Calculated properties

Within r²SCAN, hexagonal Mg6NiBi2 (space group P-62m, #189) is found to have an energy above hull of 30 meV/atom, a cohesive energy of 2.36 eV/atom, a states at Fermi level of 0.13 per eV per atom, an unenhanced Sommerfeld coefficient of 2.61 mJ/(mol K²), a density of 5.12 g/cm³ and a formation energy with spin-orbit coupling of -0.175 eV/atom.
Within r²SCAN, β-gold monoselenide (AuSe) is found to have an energy above hull of 39 meV/atom, a cohesive energy of 3.07 eV/atom, a states at Fermi level of 0.11 per eV per atom, an unenhanced Sommerfeld coefficient of 0.52 mJ/(mol K²), a density of 9.64 g/cm³ and a formation energy with spin-orbit coupling of -0.080 eV/atom. As measured, it has a formation enthalpy of -8.36 kJ/mol (with 3–5% of the gold replaced by silver, at 298 K, by solid-state galvanic cells).
monoclinic VPt2Ni2 (space group C2/m, #12) was studied in PBEsol+DMFT, where its electronic heat capacity coefficient γ equals 20.920 mJ/(mol K²).
Within r²SCAN, tetragonal Ca2Rh3CuAs4 (space group P-4m2, #115) is found to have an energy above hull of 106 meV/atom, a cohesive energy of 4.32 eV/atom, a states at Fermi level of 0.55 per eV per atom, an unenhanced Sommerfeld coefficient of 13.0 mJ/(mol K²) and a density of 6.93 g/cm³.
Within r²SCAN, tetragonal FeNi6Ga (space group P4/mmm, #123) is found to have an energy above hull of 1 meV/atom, a cohesive energy of 4.63 eV/atom, a states at Fermi level of 0.48 per eV per atom, an unenhanced Sommerfeld coefficient of 9.12 mJ/(mol K²) and a density of 9.04 g/cm³.
Within r²SCAN+rVV10, chalcopyrite lithium aluminum telluride (LiAlTe2) is found to have an isochoric heat capacity (50 K) of 34.0 J/(mol K), an isochoric heat capacity (100 K) of 56.0 J/(mol K), an isochoric heat capacity (200 K) of 81.6 J/(mol K), an isochoric heat capacity (298 K) of 90.4 J/(mol K), an isochoric heat capacity (600 K) of 97.2 J/(mol K) and an isochoric heat capacity (1000 K) of 98.8 J/(mol K).
tetragonal Y3Pd2Ga (space group P4/mmm, #123) was studied in PBEsol+DMFT, where its electronic heat capacity coefficient γ equals 8.346 mJ/(mol K²).
monoclinic Pd5B2 (space group C2/c, #15) was studied in r²SCAN, where its isochoric heat capacity (50 K) equals 44.8 J/(mol K), its isochoric heat capacity (100 K) equals 95.9 J/(mol K), its isochoric heat capacity (200 K) equals 139.3 J/(mol K), its isochoric heat capacity (298 K) equals 155.4 J/(mol K), its isochoric heat capacity (600 K) equals 169.4 J/(mol K) and its isochoric heat capacity (1000 K) equals 172.9 J/(mol K).
tetragonal CaMg4Pd15 (space group P4/mmm, #123) was studied in r²SCAN, where its energy above hull equals 20 meV/atom, its cohesive energy equals 3.99 eV/atom, its states at Fermi level equals 0.88 per eV per atom, its unenhanced Sommerfeld coefficient equals 41.2 mJ/(mol K²) and its density equals 9.24 g/cm³.
tetragonal V2MnFeIr2Al2 (space group P-4m2, #115) was studied in r²SCAN, where its energy above hull equals 49 meV/atom, its cohesive energy equals 5.41 eV/atom, its states at Fermi level equals 0.23 per eV per atom, its unenhanced Sommerfeld coefficient equals 4.40 mJ/(mol K²), its density equals 10.53 g/cm³ and its formation energy with spin-orbit coupling equals -0.573 eV/atom.
Within r²SCAN, hexagonal La5Sn3 (space group P63/mcm, #193) is found to have a vibrational entropy (50 K) of 79.2 J/(mol K), a vibrational entropy (100 K) of 185.6 J/(mol K), a vibrational entropy (200 K) of 313.6 J/(mol K), a vibrational entropy (298 K) of 391.2 J/(mol K), a vibrational entropy (600 K) of 529.6 J/(mol K) and a vibrational entropy (1000 K) of 632.0 J/(mol K).
orthorhombic Ca6Ir2Ag (space group Immm, #71) was studied in r²SCAN, where its energy above hull equals 24 meV/atom, its cohesive energy equals 3.60 eV/atom, its states at Fermi level equals 0.52 per eV per atom, its unenhanced Sommerfeld coefficient equals 11.07 mJ/(mol K²), its density equals 4.88 g/cm³ and its formation energy with spin-orbit coupling equals -0.297 eV/atom.